Calculated properties

Cs₂Au₂ZnHgTe₄ [C222, No. 21] | PET-OMAD-S (machine-learned potential) | bulk modulus: 16 GPa
Bi3O2Se3 [I4/mmm], interstitial Co | a hydrogen-like model (on r²SCAN+rVV10's band mass) (remark: a hydrogen-like estimate) | donor ionization energy: 0.00 eV
(NH₄)₂ZnF₄ [P2₁/c, No. 14] | r²SCAN+rVV10 | Vzz at the N nucleus: 0.40 ×10²¹ V/m² | EFG asymmetry parameter η at the N site: 0.96 | N NQCC (absolute value): 0.197 MHz | highest NQR transition frequency for N: 0.195 MHz | Vzz at the Zn nucleus: -1.44 ×10²¹ V/m² | EFG asymmetry parameter η at the Zn site: 0.33
Cr₂(SO₄)₃ [R-3, No. 148] | r²SCAN+U | V/N: 12 Å³ per atom [lab value: volume = 12.30 Å³/atom (diffraction)]
Pmc21 AlInN2(100) [wurtzite (11-20)] on Fm-3m NaCl(100) | r²SCAN+rVV10 | work per unit area to separate the interface into two free surfaces: 1.10 J/m² | smallest cross-interface atomic separation: 2.30 Å | interface dipole Δ: 2.31 eV
F-43m ErNiSb(110) on I-42d AgInS2(101) | r²SCAN+rVV10 | work per unit area to separate the interface into two free surfaces: 1.69 J/m² | smallest cross-interface atomic separation: 2.24 Å | interface dipole Δ: -1.35 eV
CsRbWF6 [P-31c] | HSE06 | magnitude of the largest W magnetic moment within atomic spheres: 0.95 Bohr magnetons
magnesium tetraboride (001)/tungsten diselenide (0001) junction, coincidence cell 2 | r²SCAN+rVV10 with HSE06 band edges | valence-band edge of MgB₄ above that of WSe₂: 0.902 eV | conduction-band edge of MgB₄ above that of WSe₂: 0.160 eV
CsRb₂IrCl₆ [Pmmn, No. 59] | r²SCAN+rVV10 | number of electrons in occupied 3p states per Cl atom: 5.6 | DOS-weighted average of E − E_VBM over occupied Cl 3p states: -2.86 eV
CaNi₄As₂ [R-3m, No. 166] | r²SCAN | As NQCC (absolute value): 45.9 MHz | highest NQR transition frequency for As: 23.0 MHz
Cs₂CaCd₂S₄ [C2/m, No. 12], cell parameters taken from Cs₂CaCd₂Se₄ | PBEsol (remark: without LO-TO splitting) | top zone-centre optical mode: 276 cm-1
ordered Mg₀.₈₇₅Zn₀.₁₂₅ [P-6m2, No. 187], neutral point defect Mg_{Zn}, supercell of 48 atoms, under zinc-rich conditions | MS2 (remark: doubtful: it includes the strain energy of another functional's geometry) | E_form: 0.0 eV
CrTaO₄ [P2/c, No. 13] | r²SCAN+U shifted to the HSE06 gap | direct absorption onset at α = 1 μm⁻¹: 4.18 eV | calculated E_onset − Eg: 0.22 eV | direct absorption onset at α = 10 μm⁻¹: 4.75 eV | linear absorption coefficient (direct transitions, 589 nm): 0.00 per μm | ideal solar conversion efficiency of a 0.5 micron thick PV cell without phonon-assisted absorption: 0.0 %
Na₃NpF₇ [Cm, No. 8] | r²SCAN+U | magnitude of the Np spin magnetic moment with spin-orbit coupling: 2.45 Bohr magnetons | net spin moment μS from a spin-orbit calculation: 2.86 μB per formula unit
La2YCBi [P4/mmm] | r²SCAN+rVV10 | 450 nm reflectance: 35 % | 550 nm reflectance: 26 % | 633 nm reflectance: 31 % | 650 nm reflectance: 32 %
Rb₂Sr(SeO₃)₂ [R-3m, No. 166] | r²SCAN | heat of formation: -1.8 eV/atom